Compound & Space group & System & expt. & Functional & Result \\
\hline
NbAlC & P4/nmm & - & - & DFT-PBEsol & lowest Γ-point phonon frequency excluding acoustic modes (imaginary reported as negative) 124.2 1/cm \\
TiPtSi & F-43m & +0.5% biaxial strain in the (001) plane & - & DFT-PBEsol & lowest Γ-point phonon frequency excluding acoustic modes (imaginary reported as negative) 255.8 1/cm; mean κ$_{lat}$ (T = 300 K) 30.68 W/m-K; κ$_{L}$ perpendicular to c at 300 K 30.41 W/m-K; c-axis phonon thermal conductivity κ$_{ph}$ at T = 300 K 31.22 W/m-K; average κ$_{L}$ at 300 K (isotopically pure) 32.14 W/m-K \\
tetragonal Sc$_{2}$TeSe$_{3}$ & P-4m2, No. 115 & - & - & SevenNet-0 (machine-learned potential) & lowest Γ-point phonon frequency excluding acoustic modes (imaginary reported as negative) 52.14 1/cm \\
Ga3SbN3As & P3m1 & on the lattice of Ga3AlN3As & - & DFT-PBEsol & lowest Γ-point phonon frequency excluding acoustic modes (imaginary reported as negative) -74.05 1/cm \\
trigonal WZr$_{2}$S$_{3}$Se$_{3}$ & P3m1, No. 156 & - & - & r2SCAN+rVV10 & lowest Γ-point phonon frequency excluding acoustic modes (imaginary reported as negative) 23.63 1/cm \\
tetragonal tin germanide (SnGe$_{7}$) & I-42m, No. 121 & - & Ge0.875Sn0.125 (alloy, Fd-3m): thermal conductivity = 5.2 W/(m K) (film, 700 nm, 295 K, Raman thermometry) & DFT-PBEsol & lowest Γ-point phonon frequency excluding acoustic modes (imaginary reported as negative) 63.08 1/cm; mean κ$_{lat}$ (T = 300 K) 23.71 W/m-K; κ$_{L}$ perpendicular to c at 300 K 23.86 W/m-K; c-axis phonon thermal conductivity κ$_{ph}$ at T = 300 K 23.41 W/m-K; average κ$_{L}$ at 300 K (isotopically pure) 25.48 W/m-K \\
tetragonal AlBAs$_{2}$ & P-4m2, No. 115 & ε$_{biax}$ = -1% in the (100) plane & - & DFT-r2SCAN & lowest Γ-point phonon frequency excluding acoustic modes (imaginary reported as negative) 82.10 1/cm; mean κ$_{lat}$ (T = 300 K) 52.20 W/m-K; κ$_{L}$ perpendicular to c at 300 K 60.97 W/m-K; c-axis phonon thermal conductivity κ$_{ph}$ at T = 300 K 34.65 W/m-K; average κ$_{L}$ at 300 K (isotopically pure) 53.33 W/m-K \\
chalcopyrite CuBS$_{2}$ & - & - & - & r2SCAN+D3(BJ) & lowest Γ-point phonon frequency excluding acoustic modes (imaginary reported as negative) 104.8 1/cm; relative permittivity ε$_{r}$ (electronic contribution, averaged over directions) 7.816; polarization-averaged long-wavelength refractive index 2.796 \\
V2In2N & R-3m & - & - & MACE-MPA-0 (machine-learned potential) & lowest Γ-point phonon frequency excluding acoustic modes (imaginary reported as negative) 41.87 1/cm \\
rhombohedral magnesium cadmium mercury telluride (Mg$_{2}$Cd$_{2}$HgTe$_{5}$) & R3m, No. 160 & under 3 GPa pressure & - & PET-MAD-S 1.6 (machine-learned potential) & lowest Γ-point phonon frequency excluding acoustic modes (imaginary reported as negative) 16.95 1/cm \\
Mo2SSeTe2 & R3m & +2.4% biaxial strain in the (0001) plane, other dimensions held & - & rVV10 & lowest Γ-point phonon frequency excluding acoustic modes (imaginary reported as negative) 22.96 1/cm \\
orthorhombic Ag$_{2}$CdGeS$_{2}$Te$_{2}$ & Fmm2, No. 42 & - & - & DFT-PBEsol & lowest Γ-point phonon frequency excluding acoustic modes (imaginary reported as negative) 18.38 1/cm \\
rhombohedral barium gold arsenide (Ba$_{2}$AuAs) & R-3m, No. 166 & - & - & PET-MAD-S 1.6+D3(BJ) (machine-learned potential) & lowest Γ-point phonon frequency excluding acoustic modes (imaginary reported as negative) 57.51 1/cm \\
rhombohedral tin sulfide (SnS$_{2}$) & R-3m, No. 166 & ε$_{biax}$ = +0.8% in the (0001) plane & - & PET-MAD-S 1.6+D3(BJ) (machine-learned potential) & lowest Γ-point phonon frequency excluding acoustic modes (imaginary reported as negative) 24.81 1/cm \\
trigonal SiC & P3m1, No. 156 & - & - & PET-OMat-S (machine-learned potential) & lowest Γ-point phonon frequency excluding acoustic modes (imaginary reported as negative) 164.2 1/cm \\
tetragonal intermetallic Ti$_{2}$AgIn & P4/mmm, No. 123 & - & - & SevenNet-l3i5 (machine-learned potential) & lowest Γ-point phonon frequency excluding acoustic modes (imaginary reported as negative) 82.06 1/cm \\
orthorhombic NbAsS & Immm, No. 71 & keeping the NbPS lattice & - & DFT-PBEsol & lowest Γ-point phonon frequency excluding acoustic modes (imaginary reported as negative) 74.56 1/cm \\
tetragonal lithium uranium oxide (Li$_{3}$UO$_{4}$) & I4/mmm, No. 139 & - & - & DFT-PBEsol & lowest Γ-point phonon frequency excluding acoustic modes (imaginary reported as negative) 172.3 1/cm \\
orthorhombic MgHg$_{3}$Se$_{3}$Te & Pmm2, No. 25 & - & - & DFT-r2SCAN & lowest Γ-point phonon frequency excluding acoustic modes (imaginary reported as negative) 10.45 1/cm \\
rhombohedral sodium yttrium indium chloride (NaYIn$_{2}$Cl$_{6}$) & R3, No. 146 & - & - & PET-MAD-S 1.6 (machine-learned potential) & lowest Γ-point phonon frequency excluding acoustic modes (imaginary reported as negative) 30.40 1/cm \\
orthorhombic MoSSe & Pnma, No. 62 & - & - & DFT-PBEsol & lowest Γ-point phonon frequency excluding acoustic modes (imaginary reported as negative) 95.61 1/cm \\
rhombohedral LaGaO3 & R-3c & -1% uniaxial strain along [0001] & - & DFT-r2SCAN & lowest Γ-point phonon frequency excluding acoustic modes (imaginary reported as negative) 53.33 1/cm; mean κ$_{lat}$ (T = 300 K) 4.351 W/m-K; κ$_{L}$ perpendicular to c at 300 K 3.943 W/m-K; c-axis phonon thermal conductivity κ$_{ph}$ at T = 300 K 5.167 W/m-K; average κ$_{L}$ at 300 K (isotopically pure) 4.359 W/m-K \\
orthorhombic GeSiO$_{4}$ & Cmmm, No. 65 & ε$_{biax}$ = -1% in the (001) plane & - & DFT-PBEsol & lowest Γ-point phonon frequency excluding acoustic modes (imaginary reported as negative) 178.5 1/cm; mean κ$_{lat}$ (T = 300 K) 54.03 W/m-K; average κ$_{L}$ at 300 K (isotopically pure) 57.01 W/m-K \\
orthorhombic intermetallic WPd$_{2}$ & Immm, No. 71 & (001)-plane biaxial strain: +3%, cell clamped out of plane & - & DFT-r2SCAN & lowest Γ-point phonon frequency excluding acoustic modes (imaginary reported as negative) 95.27 1/cm \\